Computed values

With r2SCAN, we obtain for Ba2AgIn [P4/mmm] a volume of 36 Å³ per atom.

With MACE-MPA-0 (machine-learned potential), we obtain for Nb4N2PAs [P-6m2] a volume of 14 Å³ per atom.

Experimentally, Ho(OH)3 (P63/m) has a volume of 8.63 Å³/atom (diffraction). Calculations on Ho(OH)3 [P63/m] with r2SCAN yield a volume of 8 Å³ per atom.

With r2SCAN, we obtain for CrMnRu2 [Amm2] a volume of 13 Å³ per atom.

With LDA, we obtain for ordered TiS0.5Se0.5Te [P3m1] (-2.4% (0001) biaxial strain) a volume of 21 Å³ per atom.

With r2SCAN, we obtain for MgZrN2 [R-3m] (10 GPa) a volume of 11 Å³ per atom.

Calculations on C8H4F6N4Zn [P64] with r2SCAN+rVV10 yield a volume of 11 Å³ per atom.

Measurements on SiS2 (Ibam) find a volume of 24.96 Å³/atom (diffraction). Calculations on orthorhombic SiS2 with HSE06+D3 yield a volume of 26 Å³ per atom.

With r2SCAN, we obtain for NbCrTi4Si2C8 [Pm] a volume of 12 Å³ per atom.

Calculations on NaTcO(AsO4) [Pnma] with r2SCAN yield a volume of 13 Å³ per atom.

With r2SCAN, we obtain for La4ZrON4 [R-3m] (spin polarisation off) a volume of 17 Å³ per atom.

Calculations on Mg2Zn3Sn2 [R3m] with r2SCAN+rVV10 yield a volume of 20 Å³ per atom.

In the lab, CdSe (P63mc) at ambient pressure shows a volume of 28.05 Å³/atom (diffraction). Calculations on NaCl-type CdSe (1 GPa) with HSE06 yield a volume of 23 Å³ per atom.

With revTPSS, we obtain for Pb3SeTe2 [I4/mmm] a volume of 33 Å³ per atom.

Calculations on La2FeTe4 [P21/m] with r2SCAN+rVV10 yield a volume of 29 Å³ per atom.

Calculations on ordered Zr0.75Ti0.25 [Cmcm] with r2SCAN yield a volume of 22 Å³ per atom.

As measured, MnSc2S4 (Fd-3m) has a volume of 21.30 Å³/atom (diffraction). With r2SCAN, we obtain for MnSc2S4 [Fd-3m] a volume of 21 Å³ per atom.

Calculations on Ga2Al4N3As3 [Cm] (ε_[100] = +0.8%, uniaxial) with PBEsol yield a volume of 16 Å³ per atom.

Calculations on Ca2Lu2O5 [R-3m] with r2SCAN+rVV10 yield a volume of 13 Å³ per atom.

Calculations on Zn2CoTa2O8 [C2/c] with r2SCAN+U yield a volume of 11 Å³ per atom.

With r2SCAN, we obtain for Ag2Zn(CO3)2 [R-3] a volume of 11 Å³ per atom.

Calculations on KAgZn3O4 [Cm] (+2.4% (010) biaxial strain) with PBEsol yield a volume of 14 Å³ per atom.

With r2SCAN+U+rVV10, we obtain for CrSn2O6 [P42/mnm] a volume of 11 Å³ per atom.

With PBEsol, we obtain for FeIr3 [P4/mmm] (+1.5% (001) biaxial strain) a volume of 14 Å³ per atom.

With PBEsol, we obtain for Ge3SnS3Se [R3m] a volume of 21 Å³ per atom.

With r2SCAN+U, we obtain for K2Co3(P2O7)2·2H2O [P21/c] a volume of 12 Å³ per atom.

With PBEsol, we obtain for In4GeS3 [I4/mmm] a volume of 22 Å³ per atom.

With PET-OMAD-S+D3(BJ) (machine-learned potential), we obtain for ordered GaSb0.125P0.875 [F-43m] a volume of 20 Å³ per atom.

With r2SCAN, we obtain for Zr3S4 [R3m] (no spin) a volume of 20 Å³ per atom.

Calculations on In2AlTeSe2 [Cm] with PET-OMAD-S+D3(BJ) (machine-learned potential) yield a volume of 28 Å³ per atom.

Experimentally, RhSn2 (I4/mcm) has a volume of 19.37 Å³/atom (diffraction). With r2SCAN, we obtain for RhSn2 [I4/mcm] a volume of 20 Å³ per atom.

With r2SCAN+U, we obtain for Li5V7O12 [P1] a volume of 9 Å³ per atom.